Calculated properties

Formula; Space group; Case; Functional; Remark; Result; experiment
Nowotny–Juza ZnLiN; -; -1% [111] uniaxial strain; PET-OMat-S+D3(BJ) (machine-learned potential); -; average volume per atom 9 Å³/atom; unstrained ZnLiN (F-43m): volume 9.67 Å³/atom (diffraction)
Al0.8B0.2O1.5–MoS2 monolayer interface; -; -; r2SCAN with hybrid band edges; "a learned potential made the glass; this method failed its lab check"; "electron barrier height 2.609 eV; hole barrier height 2.985 eV"; -
interface of CaHfO3 with KxAg1−xTaO3 (x = 0.5), pseudomorphic on KTaO3(001); -; -; a dielectric-dependent hybrid+SOC; -; "valence band discontinuity ΔE_v (positive if higher in CaHfO3) -0.571 eV; calculated band gap E_g of CaHfO3 6.70 eV; calculated band gap E_g of K0.5Ag0.5TaO3 3.58 eV"; -
tetragonal YSr2NaF8; #119; -; r2SCAN; -; "ab-plane hole mass 2.8 m_0; hole eff. mass (c direction) 14 m_0"; -
CsHgRhCl6; P312; -; r2SCAN+rVV10; -; "V_zz at the Cl nucleus 16.4 ×10²¹ V/m²; Cl quadrupolar asymmetry parameter η_Q 0.86; Cl quadrupolar coupling magnitude 32.3 MHz; highest NQR transition frequency for Cl 18.0 MHz"; -
monoclinic Al2GaAs3; #9; -; r2SCAN; -; isochoric specific heat capacity (298 K) 0.385 kJ/(kg K); -
Ba5In4Po4S7; Imm2; -; r2SCAN+rVV10; -; "mean Bader charge on barium atoms 1.48 e; mean Bader charge on indium atoms 0.97 e; mean Bader charge on polonium atoms -0.71 e; mean Bader charge on sulfur atoms -1.21 e"; -
wurtzite-derived WZn3N4; -; V_N defect, site at 0 0.14 0.62, multiplicity 2, Wyckoff letter a; r2SCAN with HSE06 band edges; further charges may be stable; 300 K emission peak width (FWHM) for capture of a VBM hole by the 0 charge state 0.45 eV; -
hexagonal Nb12P7; #174; -; r2SCAN; -; "plasma frequency 1.44 eV; Fermi velocity v_F (rms) 1.95 ×10⁵ m/s; ρλ 49.6 ×10⁻¹⁶ Ω m²; ħω_p,min 1.25 eV; largest principal plasma frequency 1.77 eV; ρλ product along the best axis 35.3 ×10⁻¹⁶ Ω m²"; -
monoclinic Lu2Si4CN6; #14; -; PBEsol, at the ground state's structure; -; estimated energy separation from the Ce³⁺ 5d state to the conduction band minimum 0.72 eV; -
rhombohedral Pb7Se5Te2; #166; -; optB88-vdW; doubtful; CBM effective mass 0.16 m_0; -
monoclinic CdMg5S6; #12; evaluated at temperature T = 300 K; r2SCAN; -; "lattice component of thermal conductivity (κ_l) 4.4 W/m·K; isotopically pure lattice thermal conductivity 4.5 W/m·K; lattice thermal conductivity at a crystallite size of 100 nm 3.1 W/m·K; lattice contribution to the thermal diffusivity 2.1 mm²/s; volumetric heat capacity at constant volume 2.09 MJ/(m³ K); anharmonic linewidth/frequency (heat-capacity-weighted, %) 2.4"; -